| Compound | Space group | Case | measured | Functional | Remark | Result |
|---|---|---|---|---|---|---|
| ordered PtS₁.₂₅Te₀.₇₅ | No. 6 | free-standing 2D crystal, 1 layer | - | r2SCAN+D3(BJ)-ATM+SOC | doubtful | surface ionization energy 5.05 eV |
| TaB₂(0001) deposited on CoPt(101) | - | - | - | r2SCAN+rVV10 | - | work of separation W_sep 5.29 J/m²; smallest cross-interface atomic separation 2.45 angstrom; CPD -0.213 eV |
| SrSnO₃(010) deposited on Cu₂CdGeSe₄(001) | - | - | - | r2SCAN+rVV10 | - | work of separation W_sep 0.84 J/m²; smallest cross-interface atomic separation 2.01 angstrom; potential step due to the interface dipole 0.43 eV |
| chalcopyrite CuGaS₂ | No. 122 | - | Debye temperature 356 K (T to 0 K limit) | DFT-r2SCAN | - | B/G ratio 2.18; speed of longitudinal sound waves 5.60 km/s; transverse elastic wave velocity vt 2.99 km/s; mean sound velocity vm 3.34 km/s; θ_Debye 375 K; minimum lattice thermal conductivity κ_min 0.92 W/mK |
| Fr₂NaCu₂Cl₆ | No. 12 | - | - | DFT-HSE06 | - | size of the largest magnetic moment inside any copper atomic sphere 0.36 μ_B |
| KAs₄O₆I | No. 191 | holes | - | HSE06 + SOC | - | 900 K Seebeck coefficient when doped to 1e+18 carriers per cubic centimeter 719 uV/K; 900 K Seebeck coefficient when doped to 1e+19 carriers per cubic centimeter 521 uV/K; 900 K Seebeck coefficient when doped to 1e+20 carriers per cubic centimeter 323 uV/K; 900 K Seebeck coefficient when doped to 1e+21 carriers per cubic centimeter 128 uV/K |
| Bi₂Sn₂Se₅ | No. 164 | - | - | HSE06+D3 | - | volume per atom 26.7 Å^3/atom |
| NaAc(SO₄)₂ | No. 2 | - | - | DFT-r2SCAN | - | minimum sulfur–oxygen bond distance d_min 1.47 angstrom; minimum sodium–oxygen bond distance d_min 2.41 angstrom; minimum actinium–oxygen bond distance d_min 2.60 angstrom |
| MgGeTeO6 | P-31c | Ge on Mg's site, in equilibrium with the phases into which the crystal would decompose | - | r2SCAN with HSE06 band edges | further charges may be stable | defect formation energy ΔHD,q (q = +2, EF = EV) -2.61 eV; defect formation energy ΔHD,q (q = +1, EF = EV) 0.56 eV; defect formation energy ΔHD,q (q = 0, EF = EV) 3.55 eV |
| C₅₄H₅₈Sn₂ | No. 2 | - | - | r2SCAN+D3(BJ) | doubtful: it includes the strain energy of another functional's geometry | formation energy -0.05 eV per atom |
| Ta₇S₁₂ | No. 12 | - | - | r2SCAN+rVV10 | - | ρ 7.78 g/cm³; energy above the convex hull of competing phases 17 meV atom⁻¹; cohesive energy per atom 6.26 eV per atom; density of states at the Fermi level 0.39 per eV per atom |
| melt-quenched amorphous ZrO₂–SiO₂–BaO (63 mol% ZrO₂, 23 mol% SiO₂, 14 mol% BaO) | - | - | - | r2SCAN+rVV10 | a learned potential made the glass | isochoric specific heat capacity from harmonic phonons at 500 K 0.551 J g⁻¹ K⁻¹; isochoric specific heat capacity from harmonic phonons at 600 K 0.572 J g⁻¹ K⁻¹ |
| NiPtTe2 | P3m1 | - | - | r2SCAN+rVV10 | - | N(EF) 0.60 per eV per atom |
| In₃CrF₆ | No. 225 | - | - | r2SCAN+U | - | n(F 2p) per atom summed over filled states 5.6; centroid of the occupied F 2p PDOS (E_VBM = 0) -4.90 eV |
| La₄NiGa₁₂ | No. 229 | - | - | DFT-r2SCAN | - | n(Ga 4s) per atom summed over filled states 1.1; centroid of the occupied Ga 4s PDOS (EF = 0) -5.85 eV; n(Ga 4p) per atom summed over filled states 1.9; centroid of the occupied Ga 4p PDOS (EF = 0) -2.93 eV |
| Cs₃Np₂ZrSe₆ | No. 12 | - | - | r2SCAN+rVV10 | - | maximum local spin magnetic moment μ_spin within a sphere 3.76 μ_B |
| SrNi₄Ga₂ | No. 140 | - | - | DFT-r2SCAN | - | real part of the relative permittivity at 633 nm -4.6; imaginary part of the dielectric function at 633 nm 15 |
| Mg₂Cd₅STe₆ | No. 160 | - | - | DFT-r2SCAN | - | lowest optical phonon frequency at Γ (imaginary shown as negative) 17.29 1/cm |
| Na3Y2NpSe6 | C2/m | - | - | r2SCAN+rVV10 | - | maximum local spin magnetic moment μ_spin within a sphere 3.70 μ_B |
| ZnSnBiSb | No. 160 | - | - | r2SCAN+rVV10 | - | formation energy 0.04 eV per atom |
| Ti₆AuSb₂ | No. 189 | - | - | DFT-r2SCAN | - | 450 nm reflectance 51 %; 550 nm reflectance 49 %; 633 nm reflectance 56 %; 650 nm reflectance 57 % |
| melt-quenched amorphous Ge₄₈Te₃₇S₁₅ (at.%) | - | - | - | r2SCAN+rVV10 | a learned potential made the glass | mass density 5.090 g/cm³; modulus of elasticity 30.550 GPa; mean coordination 2.943; average distance between bonded atoms 2.626 angstrom; E_form -0.007 eV per atom |
| La₂Br₅ | No. 11 | at 300 K | - | r2SCAN+rVV10 | - | phonon thermal conductivity in the a direction inside one 100 nm grain 0.74 W/mK; lattice contribution to the thermal conductivity along b within one grain of size 100 nm 1.5 W/mK; intragranular κ_lat along the c axis (grain size 100 nm) 0.93 W/mK |
| Ba2LuSbO6 | Fm-3m | (111) surface, ending in half a plane of Lu over BaO3 | - | DFT-r2SCAN | - | out-of-plane displacement of outer lutetium atoms (positive away from the slab centre) -0.25 angstrom |
| Sc₂Mg₂Pd | No. 139 | - | - | DFT-r2SCAN | - | surface energy for the energetically favored orientation and termination 0.77 J/m²; work function ϕ of the energetically favoured termination of the easiest-to-form crystal face 2.95 eV |
| vacancy-ordered double perovskite Cs₂PdI₆ | - | - | - | r2SCAN+rVV10 | - | pressure coefficient dω/dp of the highest optical phonon 3.4 cm-1/GPa; Grüneisen parameter of the highest-frequency mode 0.25; lowest Grüneisen parameter among modes from 50 cm-1 upward 0.1; K0 15 GPa |
| double perovskite Ba₂YbNbO₆ | - | - | - | DFT-r2SCAN | - | me* 14.00 m0 |
| Zr₂B₃Bi | No. 187 | no spin | - | r2SCAN+rVV10 | - | formation energy -0.85 eV per atom |
| PdSi(011) deposited on Sr₃P₄(010) | - | - | - | r2SCAN+rVV10 | this method failed a lab check: work of separation | work of separation W_sep 1.24 J/m² |
| Cs₂K₂ZnBiP | No. 160 | - | - | DFT-PBEsol | - | me* 0.23 m0 |
| β-Na₂S₂ | No. 194 | - | Na2S2 (R-3m): volume 26.23 Å³/atom (diffraction) | r2SCAN+rVV10 | - | volume per atom 21.5 Å^3/atom |
| YRhTeO6 | P-31c | at 600 K | - | DFT-r2SCAN | - | phonon thermal conductivity in the a direction inside one 100 nm grain 5.4 W/mK; lattice contribution to the thermal conductivity along b within one grain of size 100 nm 5.4 W/mK; intragranular κ_lat along the c axis (grain size 100 nm) 3.5 W/mK |